[r²SCAN with HSE06 band edges] MgCa4Si2N6 (space group Fddd), point defect V_N, 16f site, fractional coordinates 0.12, 0.49, 0.12: emission FWHM at 300 K for hole capture in charge state 0 = 0.58 eV
[r²SCAN+U+rVV10] KTl2MnBr6 (space group P-1): magnetic moment = 0.40 μB/atom
[r²SCAN+rVV10] TaC10N2H10Cl4 (space group C2/m): N 2p orbital occupancy per atom = 3.1, N 2p-band center vs. VBM (occupied states) = -6.06 eV, H 1s orbital occupancy per atom = 0.6, H 1s-band center vs. VBM (occupied states) = -7.04 eV, Ta 5d orbital occupancy per atom = 2.9, Ta 5d-band center vs. VBM (occupied states) = -4.40 eV
[DFT-r2SCAN] Pd3La2Si2 (space group C2/m): principal EFG component Vzz at the La site = 11.6 ×10²¹ V/m², asymmetry parameter of the electric field gradient at La = 0.96, magnitude of CQ(La) = 57.7 MHz, maximum lanthanum nuclear quadrupole resonance (NQR) frequency = 11.1 MHz, principal EFG component Vzz at the Si site = -2.38 ×10²¹ V/m², asymmetry parameter of the electric field gradient at Si = 0.43
[DFT-r2SCAN] InPt3Ca2Si4 (space group P-4m2): absorption cross section per unit volume of a small sphere in water from 400 to 700 nm = 22 μm²/μm³, absorption cross section per unit volume of a small sphere in water from 700 to 1350 nm = 6.9 μm²/μm³
[Eliashberg theory (on r²SCAN's linear response, with PBEsol's spin-orbit correction)] Ir2Al2CaSr3SbAsO6 (space group P4mm), spin-orbit: if heavy: superconducting transition temperature from isotropic Eliashberg theory = 7.4 K, anisotropic Eliashberg Tc (r2SCAN, with any spin-orbit correction) = 7.7 K, electron-phonon coupling parameter λel-ph = 1.30, r2SCAN logarithmically averaged phonon energy ħω_log, with the spin-orbit coupling correction if any = 7.4 meV, γ (r2SCAN, with SOC correction if any) = 21.25 mJ/(mol K²), defect-free London length λL calculated with r2SCAN, including the spin-orbit correction if any = 142 nm
[r²SCAN+rVV10] CmHI2 (space group R3m): atomic volume = 27.5 Å³ per atom
[r²SCAN+rVV10] Bi4GaBa2 (space group I4/mmm): reflectivity for light of wavelength 450 nm = 63 %, reflectivity for light of wavelength 550 nm = 64 %, reflectivity for light of wavelength 633 nm = 69 %, reflectivity for light of wavelength 650 nm = 70 %
[DFT-r2SCAN] Sn3Cu2Y2 (space group Cmcm): principal EFG component Vzz at the Cu site = -1.57 ×10²¹ V/m², asymmetry parameter of the electric field gradient at Cu = 0.70, magnitude of CQ(Cu) = 8.38 MHz, maximum copper nuclear quadrupole resonance (NQR) frequency = 4.52 MHz
[DFT-r2SCAN] Sc3P2Bi (space group P6_3/mmc), point defect Sc_Bi⁰, 36-atom supercell: average outward displacement of the defect's nearest neighbors = 0.139 Å, largest atomic shift in the host crystal = 0.147 Å
[DFT-r2SCAN] AgPdNb (space group I4mm) (remark: doubtful: the average over energy may be far from the value at the Fermi level itself, and can even change the other way): near-Fermi-level density of states (DOS, window half-width ≈ 0.2 eV) = 0.542 states/eV per atom
[DFT-r2SCAN] Hg2RhLa (space group Cmcm): elastic shear modulus = 25 GPa, E-modulus = 69 GPa
[PBE0] C4Cl4S3 (space group P-1), biaxial ε∥ = -0.75%, (001) plane: calculated VBM–CBM gap = 3.92 eV
[r²SCAN+rVV10 with HSE06 band edges] AgMg(110) coating on yttrium fluoride (010): Schottky barrier height for electrons = 2.87 eV
[DFT-PBEsol] Zn4Co3Fe (space group P4/mmm), biaxial ε∥ = -1.5%, (001) plane: atomic volume = 11.6 Å³ per atom
[r²SCAN with HSE06 band edges] ZnMgO2 (space group R-3m), point defect V_Mg: free-to-bound emission linewidth at 300 K (electron capture in charge state -1) = 0.60 eV
[r²SCAN + SOC] kilchoanite (tricalcium disilicate), n-type conduction: Seebeck coefficient α for a doping density of 1e+18/cm³ at 300 K = -409 μV K⁻¹, Seebeck coefficient α for a doping density of 1e+19/cm³ at 300 K = -218 μV K⁻¹, Seebeck coefficient α for a doping density of 1e+20/cm³ at 300 K = -71 μV K⁻¹
[DFT-r2SCAN] Ni5Nb3Sb5 (space group C2): band gap pressure coefficient = 1.3 meV/GPa, calculated volumetric deformation potential of the energy gap = -0.16 eV, calculated rate of change of the minimum vertical gap with the natural logarithm of volume = 0.17 eV, bulk modulus (K) = 123 GPa
[r²SCAN+rVV10] LaCaSeS (space group R3m): EF-referenced center of mass of the occupied S 3p partial DOS = -4.58 eV
[DFT-r2SCAN] Bi2Ti6As (space group P-62m) (remark: metallic, and in good metals electrons carry most of the heat): bulk modulus divided by modulus of rigidity = 2.51, longitudinal acoustic velocity = 4.77 km/s, sound velocity vT (shear mode) = 2.43 km/s, average sound velocity = 2.72 km/s, ΘD = 306 K, κL,min = 0.76 W/m-K
[DFT-r2SCAN] VLiK2O4 (space group C2/m): formation energy = -2.45 eV atom⁻¹
[DFT-r2SCAN] Fe3V2Ge2 (space group R3m), (01-15) face, terminated by V over Fe and Ge, from the bulk band edges: surface EA = 3.94 eV
[DFT-r2SCAN] Y2Co3Si (space group P63/mmc): mean Bader basin volume V_Bader of Y = 14.5 Å3, mean Bader basin volume V_Bader of Co = 15.8 Å3, mean Bader basin volume V_Bader of Si = 19.6 Å3
[revPBE+D3] kesterite copper zinc germanium sulfide (space group I-4): lattice parameter a = 5.258 Å, c-axis length = 10.449 Å [lab value: a = 5.342, c = 10.51 Å (X-ray diffraction)]